Computed values

With r2SCAN+U, we obtain for MgV4O20P4 [P-1] a shear modulus of 70.4 GPa, a Young's modulus of 173 GPa, a Poisson ratio of 0.23, a density of 3.40 g/cm³, a hydrostatic bulk modulus of 102 GPa and a universal anisotropy index of 0.38. Calculations on Co5V4 [I4/mmm] with DFT (r2SCAN) yield a shear modulus of 78.6 GPa, a Young's modulus of 207 GPa, a Poisson ratio of 0.32, a density of 7.92 g/cm³, a hydrostatic bulk modulus of 183 GPa and a universal anisotropy index of 1.8. With r2SCAN+rVV10, we obtain for Mn4MgTe5 [I4/mmm] a shear modulus of 15 GPa and a Young's modulus of 37 GPa. With DFT (r2SCAN), we obtain for Ti4GeC2P [P-6m2] a shear modulus of 124 GPa, a Young's modulus of 301 GPa, a Poisson ratio of 0.22, a density of 5.11 g/cm³, a hydrostatic bulk modulus of 177 GPa and a universal anisotropy index of 0.09. With DFT (r2SCAN), we obtain for FeAsO [P21/c] a shear modulus of 43.5 GPa, a Young's modulus of 114 GPa, a Poisson ratio of 0.31, a density of 6.15 g/cm³, a hydrostatic bulk modulus of 96.8 GPa and a universal anisotropy index of 0.96. With r2SCAN+rVV10, we obtain for Bi2InSr [P4/mmm] a shear modulus of 18 GPa and a Young's modulus of 46 GPa. Calculations on PbNa2I4 [Cmmm] with r2SCAN+rVV10 yield a shear modulus of 8.5 GPa, a Young's modulus of 21.3 GPa, a Poisson ratio of 0.26, a density of 4.83 g/cm³, a hydrostatic bulk modulus of 14.5 GPa and a universal anisotropy index of 0.31. With DFT (r2SCAN), we obtain for CrLiCsO4 [P21/c] a shear modulus of 10.9 GPa, a Young's modulus of 29.0 GPa, a Poisson ratio of 0.34, a density of 3.47 g/cm³, a hydrostatic bulk modulus of 29.4 GPa and a universal anisotropy index of 0.83. Calculations on Ir3Sn4O14 [Cmmm] with DFT (r2SCAN) yield a shear modulus of 100 GPa and a Young's modulus of 263 GPa. Calculations on Pd27Rh3Y10 [I4/m] with DFT (r2SCAN) yield a shear modulus of 58 GPa and a Young's modulus of 153 GPa. Calculations on TiHfSb [I4/mmm] with DFT (r2SCAN) yield a shear modulus of 45 GPa and a Young's modulus of 120 GPa. With DFT (r2SCAN), we obtain for Ta3Re [Immm] a shear modulus of 97 GPa and a Young's modulus of 256 GPa. With DFT (r2SCAN), we obtain for Nb2Si [I4/mcm] a shear modulus of 107 GPa, a Young's modulus of 273 GPa, a Poisson ratio of 0.27, a density of 7.26 g/cm³, a hydrostatic bulk modulus of 200 GPa and a universal anisotropy index of 0.22. With DFT (r2SCAN), we obtain for GaFe3Nb2 [P63/mmc] a shear modulus of 86 GPa and a Young's modulus of 220 GPa. Calculations on HfCaAs2 [R-3m] with DFT (r2SCAN) yield a shear modulus of 54.7 GPa, a Young's modulus of 133 GPa, a Poisson ratio of 0.22, a density of 6.72 g/cm³, a hydrostatic bulk modulus of 78.5 GPa and a universal anisotropy index of 0.54. With DFT (r2SCAN), we obtain for MoN [P63/mmc] a shear modulus of 225 GPa and a Young's modulus of 562 GPa. Experimentally, MoN (P63mc) has a shear modulus of 190 GPa (ultrasonic sound velocities). Calculations on A15 CoV3 with DFT (r2SCAN) yield a shear modulus of 120 GPa, a Young's modulus of 307 GPa, a Poisson ratio of 0.28, a density of 7.15 g/cm³, a hydrostatic bulk modulus of 229 GPa and a universal anisotropy index of 0.28. Calculations on DySb3Se6 [P21/m] with r2SCAN+rVV10 yield a shear modulus of 15.3 GPa and a Young's modulus of 39.9 GPa. With DFT (r2SCAN), we obtain for Ga4Au2Ca3 [C2/m] a shear modulus of 35.3 GPa, a Young's modulus of 88.6 GPa, a Poisson ratio of 0.26, a density of 6.81 g/cm³, a hydrostatic bulk modulus of 56.6 GPa and a universal anisotropy index of 0.53. With r2SCAN+rVV10, we obtain for C19H20INO3 [P1] a shear modulus of 5.5 GPa, a Young's modulus of 14.4 GPa, a Poisson ratio of 0.32, a density of 1.70 g/cm³, a hydrostatic bulk modulus of 10.7 GPa and a universal anisotropy index of 13. With DFT (r2SCAN), we obtain for GaZnNb [Amm2] a shear modulus of 101 GPa, a Young's modulus of 249 GPa, a Poisson ratio of 0.24, a density of 8.41 g/cm³, a hydrostatic bulk modulus of 159 GPa and a universal anisotropy index of 0.06. With DFT (r2SCAN), we obtain for GaPtCa [Pnma] a shear modulus of 26 GPa and a Young's modulus of 70 GPa. Calculations on Ti6Sr2O13 [C2/m] with r2SCAN+U yield a shear modulus of 62.1 GPa, a Young's modulus of 161 GPa, a Poisson ratio of 0.30, a density of 4.28 g/cm³, a hydrostatic bulk modulus of 126 GPa and a universal anisotropy index of 0.74. With r2SCAN+rVV10, we obtain for C6H26As2Mn3N8S6 [P-1] a shear modulus of 11.0 GPa, a Young's modulus of 28.2 GPa, a Poisson ratio of 0.29, a density of 2.21 g/cm³, a hydrostatic bulk modulus of 21.0 GPa and a universal anisotropy index of 1.4.